First-principles data

With r²SCAN, we obtain for Pt4Ag4Cd (I4/mmm, tetragonal) a formation enthalpy of -0.1 eV per atom. With r²SCAN+rVV10, we obtain for WHg2P2S2 (P3m1, trigonal) a shear modulus of 21 GPa and a tensile modulus of 54 GPa. Calculations on TiNbPd8 (Amm2, orthorhombic) with r²SCAN yield a theoretical density of 10.95 g/cc, an E_compound − E_competing phases of 6 meV/atom, a cohesive energy of 4.86 eV per atom and a D(EF) of 0.47 per eV per atom. With HSE06, we obtain for SrGaH5 (P21) a theoretical Eg of 2.8 eV. With LDA, we obtain for LuAuGe (P63mc, hexagonal) a formation enthalpy of -0.8 eV per atom. Calculations on vacancy-ordered double perovskite rubidium hexachlorostannate(IV) with PBEsol yield a minimum optical phonon frequency ω_min at the Γ point (imaginary modes negative) of 18.75 cm⁻¹. With PBEsol, we obtain for ordered YZn0.5Hg0.5 (Fm-3m, cubic) an incompressibility of 71 GPa. Calculations on BaSrMn2O6 (P-6m2, hexagonal) (collinear AFM, moments changing sign from one (0001) plane to the next) with r²SCAN yield an average volume per atom of 13 Å3/atom. With r²SCAN, we obtain for Lu2Rh9B6 (P6/mmm) a formation enthalpy of -0.7 eV per atom. Calculations on indium monoantimonide (InSb) (at 4 GPa) with PBEsol yield an isotropic shear modulus μ (Hill approximation) of 20.78 GPa, an E_VRH of 56.03 GPa, an elastic constant C11 of 79.04 GPa, an elastic constant C12 of 52.67 GPa, an elastic constant C44 of 28.20 GPa and a Voigt-Reuss-Hill Poisson ratio ν_VRH of 0.348. As measured, InSb (F-43m) at ambient pressure has a shear modulus of 23 GPa (isotropic average) and a C44 of 30.2 GPa (single crystal, 300 K). As measured, InSb (cubic, F-43m) at ambient pressure has a C11 of 64.7 GPa. As measured, InSb (sphalerite, F-43m) at ambient pressure has a Poisson's ratio of 0.27. As measured, InSb (zincblende, F-43m) at ambient pressure has a Young's modulus of 61.9 GPa (isotropic polycrystal average) and a C12 of 36.7 GPa (298 K). Calculations on sodium lutetium tetrafluoride (NaLuF4) (I41/amd, tetragonal) with r²SCAN yield a theoretical Eg of 7.1 eV. With PBEsol, we obtain for CaRu2As2 (I4/mmm, tetragonal) an average volume per atom of 18 Å3/atom. With PET-OMAD-S (machine-learned potential), we obtain for TiAgIr2 (P4/mmm, tetragonal) a minimum optical phonon frequency ω_min at the Γ point (imaginary modes negative) of 103.0 cm⁻¹. With rev-vdW-DF2, we obtain for mercuric peroxide (HgO2) (C2/m, monoclinic) an average volume per atom of 16 Å3/atom. Experimentally, HgO2 (Pbca) has a volume of 14.62 Å³/atom (diffraction). Calculations on KBeCl3 (R3m) with HSE06 yield a theoretical min. direct gap of 6.42 eV, a theoretical density of 1.75 g/cc and an E_compound − E_competing phases of 46 meV/atom. Calculations on Ga2B2N3As (Pmm2) (on the lattice of Al2B2N3As) with r²SCAN+rVV10 yield a theoretical Eg of 1.2 eV.